wurtzite silicon carbide, started as wurtzite
functional: PBE+D3(BJ)
remark: doubtful: it includes the strain energy of another functional's geometry
formation energy: -0.36 eV/atom
lab value: SiC (3C, F-43m): formation enthalpy = -62.7 kJ/mol (298 K)

CaGa (Cmcm)
functional: r2SCAN
formation energy: -0.54 eV/atom

AgBiOI2 (P21/m)
functional: r²SCAN+rVV10
formation energy: -0.75 eV/atom

MgZnAl4O8 (F-43m)
functional: AM05
remark: doubtful: it includes the strain energy of another functional's geometry
formation energy: -2.81 eV/atom

Ge2SSe (P21/c)
functional: r²SCAN+rVV10
formation energy: -0.27 eV/atom

KLi2LaBi2 (P-3m1)
functional: r2SCAN
formation energy: -0.86 eV/atom

K2NaAlH6 (Fm-3m)
functional: r2SCAN
formation energy: -0.34 eV/atom

SrCr2S4 (Imma)
functional: r2SCAN
formation energy: -1.36 eV/atom

SnI2Cl6 (Cm)
functional: rev-vdW-DF2
formation energy: -0.66 eV/atom

LiRhSe2 (P3m1)
functional: r2SCAN
formation energy: -0.80 eV/atom

Cs2PbSnBi2 (P3m1)
functional: HSE06
formation energy: -0.31 eV/atom

Ti5Mo2C3N4 (R-3m)
functional: r2SCAN
formation energy: -1.29 eV/atom

HfZr3Si2N8 (Pm)
functional: PET-OMat-S+D3(BJ) (machine-learned potential)
formation energy: -1.31 eV/atom

paraelectric LN
functional: HSE06
formation energy: -2.63 eV/atom
lab value: LiNbO3 (R3c): formation enthalpy = -1338 kJ/mol

GaB3P4 (P-43m)
functional: PBE
formation energy: -0.19 eV/atom

Ho6BiSbO6 (Cm)
functional: r2SCAN
formation energy: -3.13 eV/atom

K2Mn3S4 (Ibam)
functional: r2SCAN
formation energy: -1.20 eV/atom

BaRh2Be2 (I4/mmm)
functional: r2SCAN
formation energy: -0.19 eV/atom

LiYCdAs2 (P3m1)
functional: HSE06
formation energy: -1.00 eV/atom

bromine (Cmce)
functional: r²SCAN+D3
formation energy: 0.00 eV/atom

CdMn3S4 (I-42m)
functional: r2SCAN
formation energy: -1.03 eV/atom

ScMn4Al8 (I4/mmm)
functional: r2SCAN
formation energy: -0.27 eV/atom

Pd2Ga (Pnma)
functional: LDA
formation energy: -0.67 eV/atom
lab value: formation enthalpy = -0.667 eV per atom (by high-temperature direct synthesis calorimetry)

Li3CuMnO5 (C2/m)
functional: r²SCAN+U
formation energy: -1.80 eV/atom

Ba4Fe4O9 (Cmmm)
functional: r²SCAN+U
formation energy: -2.26 eV/atom

Sr2MnPdSi (Cmcm)
functional: PBE
formation energy: -0.41 eV/atom

NaAlTe2 (I-42d)
functional: r2SCAN
formation energy: -0.84 eV/atom

Cs3NaLiF5 (I4mm)
functional: r²SCAN0
formation energy: -2.95 eV/atom

TlBO3 (Cmcm)
functional: r²SCAN+rVV10
formation energy: -1.70 eV/atom

Lu3Ir8B6 (Fmmm)
functional: r2SCAN
formation energy: -0.78 eV/atom

HfTaNb2N4 (P4mm)
functional: r²SCAN+SOC
remark: doubtful: it includes the strain energy of another functional's geometry
formation energy: -1.29 eV/atom

RuNiSi4 (P4/mmm)
functional: PBE
formation energy: -0.34 eV/atom